Crystal & Symmetry & Case & Method & Calculated band gap [eV] & lab value \\
\hline
Li2ZnSnSe4 & #82 & -1% (001) biaxial strain & HSE06 & 2.45 & unstrained Li2ZnSnSe4 (monoclinic, Pc): band gap 1.87 eV \\
MoO2F2·H2O & #11 & - & HSE06 & 4.43 & - \\
lithium oxide & #225 & - & GW (G0W0@PBE) & 7.39 & band gap 8.0 eV \\
RbBS2 & #160 & - & an optimally tuned hybrid with spin-orbit coupling & 5.24 & - \\
KMoO2(AsO4) & #70 & - & HSE06 & 4.18 & - \\
beta-tin monosulfide & - & - & evGW0 & 0.63 & SnS (α, herzenbergite): band gap 1.1 eV (bulk) \\
Li3Ca4Al2H9 & #107 & - & r²SCAN & 0.00 & - \\
HfFe2 & #227 & in the ferromagnetic phase & GGA-PBEsol & 0.00 & - \\
KLi2Bi & Pmmn & - & HSE06 & 0.83 & - \\
BaSc(BO3)(CO3) & R3c & - & r²SCAN & 4.58 & - \\
B3 beryllium sulfide & - & -1.5% axial strain in the [111] direction & GGA-PBEsol & 2.79 & unstrained BeS (F-43m): band gap 5.5 eV \\
NaI & Fm-3m & - & HSE06@PBE & 4.64 & band gap 5.96 eV (from Wannier series limit, n=1 and 2 lines, optical exciton series) \\